Calculated properties

Compound, Space group, Functional, Remark, Result, measured
aluminum nitride (101̄0) on top of Ba₂Bi₂O₅(100), -, r²SCAN+rVV10, -, ideal work of separation 1.38 J/m²; shortest nearest-neighbor distance across the interface 1.78 Å; interface dipole barrier 1.39 eV, -
Li₄MnRhO₆, C2, r²SCAN + SOC, -, magnetocrystalline anisotropy coefficient 1.22 MJ/m³; magneto-crystalline anisotropy energy E_MCA 0.39 meV per magnetic atom, -
Ba5Bi2OTe, P4/mmm, MACE-MPA-0 (machine-learned potential), -, cell volume per atom 40.4 A^3/atom, -
film of silver(111) on calcium hydride (100), -, r²SCAN+rVV10 with HSE06 band edges, this method failed a lab check: a barrier's change between two metals on one substrate, Schottky barrier height for electrons 1.39 eV; Schottky barrier height for holes 2.74 eV, -
ThS₂, Fm3̄m, r2SCAN, -, formation energy per atom -2.31 eV atom⁻¹, ThS2 (Pnma): formation enthalpy -626.3 kJ/mol (298 K)
HfPdCuAl, F4̄3m, r2SCAN, -, calculated SOC-corrected band gap 0.00 eV, -
Ba₃CrO₆, Cmc2₁, r²SCAN shifted to the HSE06 gap, -, n∞ 2.02; optical permittivity ε_opt 4.09; refractive index n (λ = 589 nm) 2.61; zero-frequency electronic birefringence Δn(0) 0.139; double refraction for 589 nm light 0.449; direct optical absorption onset E_onset at 1 μm⁻¹ 2.08 eV, -
Zr3Co2In2, Cmmm, r2SCAN, -, net magnetic moment μ 0.00 Bohr magnetons per atom, -
Sr(AsF6)F, P-1, r2SCAN, -, mean Bader atomic volume of strontium 17.0 Å3; mean Bader atomic volume of arsenic 5.0 Å3; mean Bader atomic volume of fluorine 14.6 Å3, -
ε-Zn(OH)₂, -, the RPA on the volume (on r²SCAN's orbitals), -, volume in the random-phase approximation 10.87 A^3/atom, "volume 10.65 Å³/atom (5 K, diffraction)"
Ca₆IrPt, P3̄1c, r2SCAN, -, zz component of the Ca electric-field-gradient tensor in its principal axis system -3.74 ×10²¹ V/m²; η of the EFG at Ca 0.23; Ca NQCC (absolute value) 3.69 MHz; highest-frequency Ca NQR line 0.787 MHz, -
ZrW₂O₈, C2/c, HSE06, -, formation energy per atom -2.49 eV atom⁻¹, -
Cu3Mo4O12, R-3, r²SCAN+U, -, net magnetic moment μ 0.16 Bohr magnetons per atom, -
Mg2Ag6B, Fm-3m, PBEsol, -, cell volume per atom 16.3 A^3/atom, -
AuPd2Zn, P4/mmm, PBEsol, -, lowest ω_opt(Γ) (< 0 if imaginary) 84.98 1/cm, -
EuZnAsH, P3m1, r2SCAN, -, closest Zn–H contact distance 1.73 Å; closest Eu–H contact distance 2.44 Å; closest Zn–As contact distance 2.46 Å, -